According to r2SCAN+rVV10 with HSE06 band edges, B on Ge's site in La2GeI2 in R-3m has a unpaired electrons (charge 0) of 1 and a unpaired electrons (charge -1) of 0.00. At the r2SCAN level, ZrTi<sub>2</sub>N<sub>3</sub> (zirconium titanium nitride) in #71 shows a bulk modulus of 275 GPa. According to HSE06, CaPdNiP<sub>2</sub> (calcium palladium nickel phosphide) in #119 (+3.6% uniaxial strain along [001], other dimensions held) (remark: without LO-TO splitting) has a highest zone-center phonon frequency of 367 cm-1. According to HSE06, Ga substituting for Sn (site 4 of 6) in AuCuInSn3 in P3m1 (1 in 18) has a substitution energy of -0.07 eV. According to r2SCAN, the (100) surface of NbMn6AlC2 in Fm-3m has a surface energy of 1.86 J/m2. At the r2SCAN on a learned potential's paths level, Mn migration by the vacancy mechanism in L12 Mn3Ir in Pm-3m (path: the easiest) shows a migration barrier of 0.92 eV. At the r2SCAN level, ordered Hf<sub>0.25</sub>Zr<sub>0.75</sub>O<sub>2</sub> in #121 shows a Frohlich coupling (hole) of 3.9 and a Frohlich coupling (electron) of 2.6. According to r2SCAN, the Ti-Pd-Pt compound TiPd<sub>2</sub>Pt in #123 has a mean Bader charge (Ti) of 1.63 e, a mean Bader charge (Pd) of -0.39 e and a mean Bader charge (Pt) of -0.85 e. At the HSE06 level, a zinc-site vacancy in Hg<sub>2</sub>ZnTe<sub>3</sub> (mercury zinc telluride) in #9 (remark: further charges may be stable) shows a transition level above valence band (+2/-2) of 0.10 eV and a transition level below conduction band (+2/-2) of 0.56 eV. At the r2SCAN level, the (1 1 1) face of AgAuP<sub>3</sub> (silver gold phosphide) in #12 (a half-occupied layer of Ag termination above P) shows a surface energy of 0.59 J/m2. According to HSE06 (on a learned potential's structures, which DFT didn't relax again where its forces were small, with any size correction from that potential's own relaxations, and in HSE06's lattice), NiLiSbO4 in Imma (remark: here with no correction for the supercell's size) has a migration barrier for O by vacancies along the easiest path, by HSE06 of 1.30 eV. At the r2SCAN with HSE06 band edges level, Pr<sub>2</sub>MoB<sub>2</sub>O<sub>9</sub> in #2 (remark: only lower bounds) shows a n type limit below conduction band of 0.49 eV. According to r2SCAN, the Cu-Ga compound Cu<sub>6</sub>Ga in #148 has a quadrupole coupling size (Ga) of 9.32 MHz and a highest NQR line (Ga) of 4.66 MHz. According to r2SCAN, Zr6AlO in R-3 has an elastic constant (C15) of -14.6 GPa. At the r2SCAN level, Ba<sub>2</sub>AuGa<sub>4</sub>Ge<sub>3</sub> (barium gold gallium germanide) in #115 shows a mean Bader basin volume (Ba) of 26.0 Å³, a mean Bader basin volume (Au) of 26.8 Å³, a mean Bader basin volume (Ga) of 19.1 Å³ and a mean Bader basin volume (Ge) of 24.6 Å³. According to r2SCAN, Y<sub>2</sub>TiPt<sub>4</sub>Ge<sub>3</sub> (yttrium titanium platinum germanide) in #115 has a site moments (Y) of 0.05 μB and a site moments (Ti) of 0.24 μB. According to r2SCAN+rVV10, the body-centered tetragonal In(110)/trigonal CaMg<sub>2</sub>Bi<sub>2</sub>(0001) interface has a shortest distance across of 2.88 Å. At the r2SCAN+SOC level, Nb<sub>2</sub>C (niobium carbide) in #164 shows a density of states within about 0.4 eV of the Fermi level of 0.434 states/eV per atom. According to HSE06, BaLaFeBiO<sub>6</sub> in #8 has a calculated band gap of 0.00 eV. According to SevenNet-0 (machine-learned potential), B<sub>3</sub>GaN<sub>4</sub> in #156 has a lowest optical phonon at the zone centre (negative if imaginary) of 145.6 cm⁻¹. According to r2SCAN, MgGeN<sub>2</sub> in #8 has an elastic constant (C44) of 94.9 GPa, an elastic constant (C55) of 106 GPa, an elastic constant (C66) of 58.2 GPa, an elastic constant (C15) of 6.5 GPa, an elastic constant (C25) of 32.1 GPa and an elastic constant (C35) of -38.1 GPa. According to r2SCAN+U, V<sub>2</sub>O<sub>3</sub> (vanadium oxide) in #45 has a gap slope with pressure of -10.8 meV/GPa, a calculated gap slope with log volume of 2.30 eV, a calculated least direct gap slope with log volume of 2.25 eV, a log moment slope with log volume of 0.24 and a hydrostatic bulk modulus of 213 GPa. Experiment gives V2O3 (R-3c) a bulk modulus of 197 GPa (powder, synchrotron X-ray diffraction in helium to 18.9 GPa). At the r2SCAN with HSE06 band edges level, a zirconium atom occupying a lutetium lattice site in Lu<sub>6</sub>WO<sub>12</sub> (lutetium tungsten oxide) in #148 (remark: further charges may be stable) shows a transition level above valence band (+1/0) of 3.22 eV and a transition level below conduction band (+1/0) of 1.10 eV. According to r2SCAN, Ti<sub>3</sub>Ru<sub>5</sub>P<sub>4</sub> (titanium ruthenium phosphide) in #6 has a states at the Fermi level per eV per atom of its element (Ti 3d) of 0.96, a states at the Fermi level per eV per atom of its element (Ru 4d) of 0.50 and a states at the Fermi level per eV per atom of its element (P 3p) of 0.11. According to RPA@PBEsol, XA-type Fe<sub>2</sub>NiAl (remark: doubtful: it includes the strain energy of another functional's geometry) has a formation energy of -0.26 eV/atom. According to LDA, Po3TeCl4 in Cm (remark: doubtful: it relaxed to a cell whose proportions differ from the given one's by over 8%) has a volume of 27.7 Å³/atom. According to r2SCAN+U, AgMgCrF<sub>6</sub> (silver magnesium chromium fluoride) in #163 has an electron density of states mass of 11 m_e, an effective density of conduction states at 300 K of 9.3e+20 per cm³, a distance to the next conduction band of its spin of 0.00 eV, a distance to the conduction bottom of the other spin of 0.40 eV, a hole mass of 10 m_e and a hole density of states mass of 13 m_e. According to r2SCAN, the In-Ga-Bi compound In<sub>6</sub>Ga<sub>2</sub>Bi in #12 has an absorption of a small sphere in water (400 to 700 nm) of 5.0 μm²/μm³ and an absorption of a small sphere in water (700 to 1350 nm) of 1.5 μm²/μm³. At the LDA level, a tantalum atom occupying a germanium lattice site in Ge<sub>2</sub>N<sub>2</sub>O in #8 (1 in 12) shows a net spin moment of the cell of 0.926 μB and a largest spin moment on one atom of 0.491 μB. At the r2SCAN+U level, Fe<sub>4</sub>O<sub>5</sub>F<sub>3</sub> in #7 shows an energy above hull of 71 meV/atom and a density of 4.67 g/cm³. According to r2SCAN, the (01-18) face of NaTi<sub>2</sub>TaC<sub>2</sub>O<sub>2</sub> in #166 has a work function of 2.82 eV. At the r2SCAN level, NiHf<sub>2</sub>S<sub>4</sub> (nickel hafnium sulfide) in #8 (at 600 K) shows a frequency below which heat is carried (50%) of 43 cm-1 and a frequency below which heat is carried (90%) of 97 cm-1.